Simulation summary

tin(II) chloride phosphate (Ama2, No. 40) / r2SCAN / bulk modulus: 34 GPa
N3SO2F (Cc), at 0.5 GPa / r2SCAN+D3(BJ) / lowest optical phonon at the zone centre (negative if imaginary): 52.30 cm⁻¹
Ti7TaC8 (Fm-3m, No. 225) / r2SCAN / electron phonon coupling lambda: 0.30 / three lowest branches share of lambda: 11 % / superconducting temperature: 0.00 K / superconducting temperature anisotropic: 0.00 K / Sommerfeld coefficient with phonon enhancement: 8.1 mJ/(K² mol of formula units) / states of both spins at Fermi level: 0.16 per eV per atom
ordered Sn0.25Si0.75O2 (Cmmm, No. 65) / PBEsol (remark: without LO-TO splitting) / highest zone-center phonon frequency: 893 cm⁻¹
α-bismuth tantalate, at the r2SCAN geometry / r2SCANh / computed band gap: 4.32 eV [lab value: BiTaO4 (P-1): band gap = 2.77 eV (powder, UV-visible diffuse reflectance)]
Ca2PdPt3Ga4 (P-4m2, No. 115) / r2SCAN / resistivity times mean free path along worst axis: 25.9 ×10⁻¹⁶ Ω m²
HfZrNiIr (F-43m) / r2SCAN / unscreened plasma energy of free electrons: 5.12 eV / lowest plasmon: 15.08 eV / plasmonic quality −ε1/ε2 at 633 nm: 0.23 / sunlight absorbed by an opaque piece: 41 % / daylight through a 10 nm film: 43 % / mean interband ε2 from 800 to 2500 nm: 39
CoAlSi (F-43m, No. 216) / r2SCAN / mean energy of a set of vacancies: -0.01 eV